DFT results

B8 MgTe | DFT-HSE06 | computed minimum direct band gap 2.81 eV | computed E_g^SOC 1.24 eV | computed smallest same-k valence-to-conduction gap with SOC 2.55 eV [observed: MgTe (F-43m): band gap = 3.5 eV (quoted in the Experimental column of Table 1); MgTe (zincblende, F-43m): band gap = 3.4 eV (direct, low temperature)]
fluorite-type NiSi₂ (111) deposited on rhombohedral AlF₃ (101̄1) | r2SCAN+rVV10 (remark: this method failed a lab check: work of separation) | interface separation energy 0.379 J m⁻²
AgAlSnS4 (Imma) | HSE06+SOC | intrinsic σ/τ along the a axis at 900 K 0.0021 ×10¹⁸ per Ω m s | undoped conductivity σ along lattice vector b divided by scattering time τ at 900 K 0.0019 ×10¹⁸ per Ω m s | conductivity-to-relaxation-time ratio (undoped, c direction, 900 K) 0.0020 ×10¹⁸ per Ω m s
Mo (Im-3m) | DFT-r2SCAN | average volume per atom 15.7 Å3/atom [observed: volume = 15.57 Å³/atom (diffraction)]
D03 Fe₃Al (111) deposited on InSe (0001) (P6₃/mmc) | r2SCAN+rVV10 | smallest cross-interface atomic separation 2.32 angstrom | interfacial dipole -1.56 eV
B2 Ca1 O6 Sc1 (No. 148) | DFT-r2SCAN | DOS at the Fermi level 0.45 per eV per atom
N8 Ta5 W3 (No. 12) | r2SCAN+SOC | near-Fermi-level density of states (DOS, window half-width ≈ 0.4 eV) 0.353 states/eV per atom | energy relative to the composition-weighted average of WN and TaN in their P63mc forms -13.50 meV atom⁻¹
PtAu4Ag (Cmmm), neutral Au-on-Ag antisite, 36-atom cell, from the pure elements | DFT-PBEsol | ΔE_f 0.14 eV
Ba2ZnBi3 (Pmm2) | r2SCAN+rVV10 | (ρλ)_max (worst transport axis) 50.8 ×10⁻¹⁶ Ω m²
C₁₄H₁₀N₄O₆Zn (No. 2) | r2SCAN+rVV10 | energy above the convex hull 226 meV atom⁻¹ | cohesive energy 5.20 eV/atom | crystallographic density D_x 1.85 g/cm³
Br6 Fr2 Na1 Nd1 (No. 225) | DFT-HSE06 (remark: 4f levels left out) | computed minimum direct band gap 5.31 eV | computed E_g^SOC 5.16 eV | computed smallest same-k valence-to-conduction gap with SOC 5.16 eV
FeB-type YCu | DFT-r2SCAN | mean Bader effective charge Q_B of Y 1.48 e | mean Bader effective charge Q_B of Cu -1.48 e
Ag1 Bi4 Pt3 Sr2 (No. 115) | r2SCAN+rVV10 | plasma frequency 3.71 eV | r.m.s. Fermi speed 6.29 ×10⁵ m/s | resistivity–mean free path product (ρλ) 23.4 ×10⁻¹⁶ Ω m² | minimum unscreened plasma frequency 2.86 eV | max. plasma freq. 4.07 eV | product of resistivity and electron mean free path along the most favourable axis 20.0 ×10⁻¹⁶ Ω m²
As4 Si2 Sr3 (No. 15), (111̄)-oriented surface, SrAs-terminated, with Sr beneath, from the bulk band edges | r2SCAN+rVV10 | surface IP 2.76 eV
C₈H₁₀Cl₂N₆Zn (No. 15) | r2SCAN+rVV10 | electron effective mass along a direction 3° from [001] 2.3 m_0 | effective mass of electrons along the crystallographic b axis 2.5 m_0 | electron effective mass at 3° from the normal to the bc plane 5.3 m_0
Ag5 Ir1 Sc6 (No. 71) | DFT-r2SCAN | N(E_F) with SOC 0.66 per eV per atom
Ag2In2SiSe6 (Cc), holes | HSE06+SOC | maximum PF/τ at 300 K 7.7 ×10¹⁰ W/(m K² s) | maximum PF/τ at 600 K 19 ×10¹⁰ W/(m K² s) | maximum PF/τ at 900 K 26 ×10¹⁰ W/(m K² s)
Ca3MgC8 (Immm) | DFT-PBEsol (remark: doubtful: the cell and its end members may not have kept one structure) | energy relative to the composition-weighted average of MgC₂ and CaC₂ in their P42/mnm forms 30.17 meV atom⁻¹
Ba1 F1 Mg1 P1 (No. 129), conduction electrons | r2SCAN+SOC | S at carrier concentration 1e+18 cm⁻³ and T = 600 K -511 μV/K | S at carrier concentration 1e+19 cm⁻³ and T = 600 K -316 μV/K | S at carrier concentration 1e+20 cm⁻³ and T = 600 K -142 μV/K | S at carrier concentration 1e+21 cm⁻³ and T = 600 K -46 μV/K
Ca2 N4 Sr1 W1 (No. 61) | DFT-r2SCAN | m_h* along b 5.4 m_0 | effective mass of holes in the c direction 6.6 m_0 | m_h* along a 7.4 m_0
Ce2 N2 Se1 (No. 164), at 600 K | DFT-r2SCAN | phonon frequency below which 50% of the heat is carried for a grain size of 100 nm 88 cm-1 | phonon frequency below which 90% of the heat is carried for a grain size of 100 nm 139 cm-1
Co1 Ga1 I1 O6 (No. 163) | DFT-r2SCAN | electron effective mass m* 0.43 m_0
CaTaBO5 (C2/c) | DFT-r2SCAN | Ta NQCC (absolute value) 2030 MHz | highest-frequency Ta NQR line 401 MHz | electric field gradient V_zz at B 0.05 ×10²¹ V/m² | quadrupole asymmetry parameter for boron 1 | B NQCC (absolute value) 0.049 MHz | highest-frequency B NQR line 0.028 MHz
SrV3(BO3)4 (P1) | PBEsol+U (remark: signs depend on the cell's orientation) | piezoelectric stress constant (e31) 0.08 C m⁻² | piezoelectric stress constant (e32) -0.18 C m⁻² | piezoelectric stress constant (e33) -0.46 C m⁻² | piezoelectric stress constant (e34) 0.33 C m⁻² | piezoelectric stress constant (e35) -0.28 C m⁻² | piezoelectric stress constant (e36) -0.18 C m⁻²